Simulation summary

PBEsol on HSE06 bands+SOC run on SrTe [P63/mmc], -1.2% uniaxial strain along [11-20] finished: electron mobility averaged over all directions at 300 K = 51.40 cm²/Vs, μn (∥ stress, 300 K) = 48.53 cm²/Vs, mean transverse electron mobility (⊥ to the loading axis, 300 K) = 52.84 cm²/Vs, 300 K hole mobility μp, avg. over crystal directions = 62.88 cm²/Vs, μh along the stress axis at 300 K = 80.02 cm²/Vs, average μh normal to the stress axis at 300 K = 54.30 cm²/Vs
r2SCAN run on (10-10)-oriented langasite-type Ge₂La₃O₁₄SbZn₃ surface, terminated by O over La, from the bulk band edges finished: surface electron affinity (EA) = 2.5 eV
r²SCAN+rVV10 run on At₃Rh [C2/m] finished: monolayer electron affinity χ = 4.07 eV, out-of-plane distance between a layer's outermost nuclei = 3.14 Å, monolayer strain on release from the crystal = -0.2 %, d_interlayer (bulk) = 6.64 Å, shortest distance between atoms in adjacent layers = 4.10 Å
r2SCAN run on Ir₂PtSc₄ [R-3m] finished: average imaginary part of the interband relative permittivity (800–2500 nm) = 21
PBEsol run on Cu₃PSe₄ [P-43m] finished: density of states within about 0.2 eV of the Fermi energy = 0.329 states/eV per atom, modulus of rigidity (Hill average) = 23.93 GPa, modulus of elasticity (Hill average) = 64.89 GPa, second-order elastic constant C11 = 94.34 GPa, second-order elastic constant C12 = 65.25 GPa, second-order elastic constant C44 = 33.41 GPa
HSE06 run on Bi₂O₂Se [I4/mmm], ε_biax = +3% in the (110) plane, all other strains zero finished: theoretical min. direct gap = 1.778 eV, E_strained − E_unstrained = 18.38 meV atom⁻¹, average of the two in-plane principal stresses (tension taken as positive) = 5.184 GPa
HSE06+D3 run on AlCTi₂ MAX phase finished: lattice parameter a = 3.000 Å, lattice parameter c = 13.439 Å; vs experiment: a = 3.063, c = 13.645 Å (powder, X-ray diffraction)
r²SCAN+U run on Bi2MnScO6 [C2/c] finished: theoretical Eg^dir = 1.95 eV
r²SCAN+rVV10 run on C10H10CdCl2N2 [P21/c] finished: B/G = 2.69, vl = 3.31 km/s, shear-wave speed cs = 1.65 km/s, average sound velocity = 1.85 km/s, ΘD = 246 K, theoretical minimum κL = 0.73 W m-1 K-1
r²SCAN+rVV10 run on SrSnSe3 [Pnma], at 300 K finished: frequency at 50% cumulative lattice thermal conductivity = 44 1/cm, frequency at 90% cumulative lattice thermal conductivity = 120 1/cm
r²SCAN+rVV10 with HSE06 band edges run on fluorite-type CaF₂(111)–Sb(0001) interface finished: n-type Schottky barrier height = 4.18 eV
r²SCAN+rVV10 run on wurtzite-derived CdN₂Sn finished: net magnetization = 0.0 μB per atom
r2SCAN run on Ge₂Ni₄ScSi₂Zr₂ [Immm] finished: ρλ along the worst axis = 44.4 ×10⁻¹⁶ Ω m²
r²SCAN with HSE06 band edges run on 3C-SiC(110) with a Zr₂Si overlayer (remark: this method failed its lab check) finished: n-type Schottky barrier height = 0.60 eV, p-type Schottky barrier height = 1.62 eV
r²SCAN+rVV10 run on amorphous La50Zr26Nb24 oxide (remark: a learned potential made the glass) finished: ρ = 5.735 g/cm³, modulus of elasticity = 91.4 GPa, mean coordination of the cations = 6.58, average bond distance = 2.300 Å, formation energy per atom = -3.54 eV per atom
r2SCAN run on LiRuF6 [R-3] finished: average second-order on-site IFC of Li atoms = 42 N/m, average second-order on-site IFC of Ru atoms = 873 N/m, average second-order on-site IFC of F atoms = 164 N/m